DFT results

[r²SCAN] PdSn2O6 [P42/mnm], (100) surface: surface energy = 1.53 J/m²
[r²SCAN] monoclinic La2GaSi2 [C2/m]: electrons per atom (filled shells, La 5d) = 2.2, band centre from the Fermi level (filled shells, La 5d) = -2.12 eV, electrons per atom (filled shells, La 4f) = 0.1, band centre from the Fermi level (filled shells, La 4f) = -1.58 eV, electrons per atom (filled shells, Ga 4s) = 1.0, band centre from the Fermi level (filled shells, Ga 4s) = -7.32 eV
[r²SCAN+rVV10 shifted to the HSE06 gap] rhombohedral C18H48GeSi4 [R3]: refractive index at long wavelengths = 1.67, electronic permittivity = 2.80, refractive index at 589 nm = 1.70, birefringence at long wavelengths = 0.001, birefringence at 589 nm = 0.001, Abbe number = 38
[HISS] cubic Ti3HfCN3 [Pm-3m], neutral V_N center, periodic cell with 32 atoms: density of states within about 0.4 eV of the Fermi level = 0.292 states/eV per atom
[r²SCAN] trigonal AgSbTeO6 [P-31c], T/K = 300: lattice thermal conductivity within one 100 nm grain (a) = 4.9 W/(m K), lattice thermal conductivity within one 100 nm grain (b) = 4.9 W/(m K), lattice thermal conductivity within one 100 nm grain (c) = 0.87 W/(m K)
[r²SCAN] monoclinic Ba2Pd(PO4)2 [C2/m]: electrons per atom (filled shells, Ba 5p) = 5.9, band centre from the valence band top (filled shells, Ba 5p) = -11.00 eV, electrons per atom (filled shells, Pd 4d) = 8.6, band centre from the valence band top (filled shells, Pd 4d) = -1.35 eV, electrons per atom (filled shells, P 3p) = 1.1, band centre from the valence band top (filled shells, P 3p) = -5.65 eV
[r²SCAN and r²SCAN+rVV10] tetragonal CuInSe2 (copper indium diselenide) [I-42m]: static permittivity = 10.8 [experimental value: CuInSe2 (I-42d): static permittivity = 13.6 (low frequency)]
[MACE-MPA-0 (machine-learned potential)] monoclinic ordered Sn0.25Si0.75O2 [C2]: bulk modulus = 30 GPa
[TM] tetragonal Zr5GaCd2 [I4/mcm] (remark: doubtful: it includes the strain energy of another functional's geometry): energy of formation = -0.22 eV per atom
[r²SCAN + spin-orbit coupling] trigonal DyH3 (dysprosium trihydride) [P-3c1], n-type carriers (remark: The undoped crystal's own electrons and holes change the coefficient by 10 μV/K or more up to 10¹⁹ per cm³ at 300 K, up to 10²⁰ at 600 K and up to 10²⁰ at 900 K, and the second set's often at heavier doping and lower temperature too. Those values, of which some even have their sign reversed, hang on the gap, and on giving electrons and holes the same relaxation time. r2SCAN can close a real gap. In the DFT code and without spin-orbit coupling, HSE06 gives these bands a gap of 0.22 eV): highest power factor over relaxation time (300 K) = 2.3 ×10¹⁰ W/(m K² s), highest power factor over relaxation time (600 K) = 6.9 ×10¹⁰ W/(m K² s), highest power factor over relaxation time (900 K) = 12 ×10¹⁰ W/(m K² s)
[r²SCAN shifted to the HSE06 gap] monoclinic SrAg2GeSe2S2 [C2]: computed onset above band gap = 1.34 eV, onset of direct absorption at 10 per μm = 3.12 eV, direct absorption at 589 nm = 0.46 per μm, efficiency of an ideal solar cell 0.5 μm thick by direct absorption = 9.3 %
[r²SCAN] LaAuIn [P-62m]: quadrupole coupling size (In) = 109 MHz, highest NQR line (In) = 18.1 MHz
[PBEsol] tetragonal TaAs (tantalum arsenide) [I41md], [001], [110] shear strain component = +3% (remark: without LO-TO splitting): top optical phonon = 263 cm⁻¹ [experimental value: unstrained TaAs (non-centrosymmetric body-centred tetragonal, I41md): highest zone-centre phonon = 260.9 cm⁻¹ (single crystal, 300 K, polarized Raman scattering)]
[r²SCAN+rVV10 with HSE06 band edges] Fe(100)/ZnGa2O4(100) (remark: this method failed a lab check: a barrier's change between two metals on one substrate): electron barrier = 0.516 eV, hole barrier = 3.90 eV
[EAM (force field)] PtAgCu2 [I4/mmm]: lowest optical phonon at the zone centre (negative if imaginary) = 109.2 cm⁻¹
[r²SCAN+rVV10] In(101)/Zr3AlN(001) interface, lattice match 2: work of separation = 2.28 J/m², shortest distance across = 2.85 Å, contact potential = 0.0187 eV